Calculated properties

Ca2Fe3MnO12Sr2 (Pm) by r2SCAN+U → distance to the convex hull 26 meV atom⁻¹, density of states at the Fermi energy 0.11 per eV per atom, γ_bare 5.2 mJ/(mol K²), crystal density 5.05 g cm⁻³
Pt3TaTi2 (Imma) by DFT (r2SCAN) → distance to the convex hull 22 meV atom⁻¹, E_coh 6.61 eV/atom, density of states at the Fermi energy 0.62 per eV per atom, γ_bare 8.82 mJ/(mol K²), crystal density 15.28 g cm⁻³, heat of formation with spin-orbit effects included -0.873 eV/atom
AlNb6Te (Pm-3) by DFT (r2SCAN) → distance to the convex hull 0.0 meV atom⁻¹, E_coh 5.82 eV/atom, density of states at the Fermi energy 1.27 per eV per atom, γ_bare 24.00 mJ/(mol K²), crystal density 8.27 g cm⁻³, heat of formation with spin-orbit effects included -0.265 eV/atom
Sr2Eu(AsO4)2 (R-3m) by DFT (r2SCAN) → distance to the convex hull 33 meV atom⁻¹, E_coh 5.12 eV/atom, density of states at the Fermi energy 0.05 per eV per atom, γ_bare 1.7 mJ/(mol K²), crystal density 5.55 g cm⁻³
glassy W59Cu41 by DFT (r2SCAN) (remark: a learned potential made the glass) → DOS at E_F 0.58 per eV per atom, bare Sommerfeld coefficient 1.7 ×10⁻⁴ k_B/K per atom
GaSb3Ti5 (P63/mcm) by r2SCAN+DMFT at 600 K with a fixed double counting → magnetic-ion PDOS normalized to the total DOS at the poorer DMFT gap edge (0 when the gap is absent or determined by a wide band) 0.00 %, electronic heat capacity coefficient by DMFT 9.63 mJ/(mol K²)
Ba3YMg4 (P4/mmm) by DFT (r2SCAN) → distance to the convex hull 42 meV atom⁻¹, E_coh 2.17 eV/atom, density of states at the Fermi energy 0.70 per eV per atom, γ_bare 13.28 mJ/(mol K²), crystal density 3.30 g cm⁻³
2H-AlCuO2 (P63/mmc) by DFT (r2SCAN) → average atomic volume at 300 K 10.01 Å³/atom, mass density at 300 K 5.08 g cm⁻³, B_static 181 GPa, 0 K bulk modulus 176 GPa, 300 K bulk modulus 174 GPa, Cp at 300 K 71.2 J/(mol K) [measured: volume = 9.99 Å³/atom (diffraction); AlCuO2 (R-3m): bulk modulus = 200 GPa (high-pressure X-ray diffraction); AlCuO2 (rhombohedral, R-3m): density = 5.104 g/cm³ (X-ray)]
Ag2Ge3Y2 (Cmcm) by DFT (r2SCAN) → distance to the convex hull 42 meV atom⁻¹, E_coh 4.24 eV/atom, density of states at the Fermi energy 0.24 per eV per atom, γ_bare 3.92 mJ/(mol K²), crystal density 7.14 g cm⁻³
CoNiPd (Imm2) by PBEsol+DMFT → γ_el 96.99 mJ/(mol K²)
Ca2Pd6Zn9 (P6/mmm) by DFT (r2SCAN) → distance to the convex hull 103 meV atom⁻¹, E_coh 2.94 eV/atom, density of states at the Fermi energy 0.31 per eV per atom, γ_bare 12.6 mJ/(mol K²), crystal density 7.08 g cm⁻³
CoMn6Ni (P-6m2) by PBEsol+DMFT → γ_el 39.232 mJ/(mol K²)